Computed values

We ran r²SCAN on AgMg2InTe4 in I-42m, no. 121 and found that its isotropic average of the electronic dielectric tensor is 6.70, its average total dielectric constant (electronic + ionic) is 8.9, its average polar optical phonon energy ħω_po is 26 meV and its mean phonon energy is 16 meV. We ran r²SCAN on dehydroxylated pyrophyllite (Al2Si4O11) in P-1, no. 2 and found that its isotropic average of the electronic dielectric tensor is 2.40, its average total dielectric constant (electronic + ionic) is 4.8, its average polar optical phonon energy ħω_po is 91 meV and its mean phonon energy is 69 meV. In experiments on SrTiO3 (cubic perovskite, Pm-3m), the electronic permittivity is 5.1 (single crystal, ellipsometry). When SrTiO3 in P4mm, no. 99 is calculated with r²SCAN, the isotropic average of the electronic dielectric tensor is 5.53. We ran r2SCAN+rVV10 and r2SCAN on Ba2TeSe5 in Cm and found that its isotropic average of the electronic dielectric tensor is 12.96.